| Formula | Symmetry | Case | experimental value | Method | Result |
|---|---|---|---|---|---|
| orthorhombic germanium monosulfide | - | - | smallest direct gap 1.7 eV (single crystal, 20 K, photoreflectance) | AM05 | computed least direct gap 1.05 eV |
| MgZnPtO4 | P4122 | - | - | HSE06 | computed least direct gap 3.56 eV |
| MnSnMoO6 | P42nm | - | - | r2SCAN+U | computed least direct gap 0.86 eV; computed band gap with spin-orbit coupling 0.81 eV |
| Gd4GaSbS9 | Aea2 | on the r2SCAN structure | band gap 2.41 eV (orthorhombic) | HISS | computed least direct gap 3.58 eV |
| LaWO4Br | C2/m | - | - | r2SCAN | computed least direct gap 3.21 eV; computed band gap with spin-orbit coupling 2.96 eV |
| La3BiS6 | R-3 | - | - | HSE06 | computed least direct gap 3.21 eV; computed band gap with spin-orbit coupling 2.33 eV |
| LiPN2 | I-42d | - | - | HSE06 | computed least direct gap 6.04 eV; computed band gap with spin-orbit coupling 5.14 eV |
| EuNb2O6 | Pnma | - | - | HSE06 | computed least direct gap 0.47 eV |
| KTlReF6 | P-31c | - | - | HSE06 | computed least direct gap 4.22 eV |
| K2VBr4Cl2 | C2/m | - | - | r2SCAN+U+rVV10 | computed least direct gap 0.86 eV |
| TlV3O6(SeO3)2 | P63 | - | - | r2SCAN | computed least direct gap 2.91 eV; computed band gap with spin-orbit coupling 2.82 eV |
| Tl2BiAuCl6 | P1 | - | - | HSE06 | computed least direct gap 3.14 eV; computed band gap with spin-orbit coupling 2.94 eV; computed least direct gap with spin-orbit coupling 2.94 eV |
| SrBiRuO6 | P-31c | - | - | HSE06 | computed least direct gap 2.25 eV |
| NiCr3(OH)6Cl2 | R-3m | - | - | HSE06 | computed least direct gap 3.80 eV |
| ZrVO4 | P2/c | - | - | GW (G0W0@r2SCAN) | computed least direct gap 1.94 eV; computed band gap with spin-orbit coupling 1.86 eV; quasiparticle weight at valence top 0.70; quasiparticle weight at conduction bottom 0.70 |
| Ba2YO3Br | P4/nmm | - | - | HSE06 | computed least direct gap 4.96 eV; computed band gap with spin-orbit coupling 4.92 eV |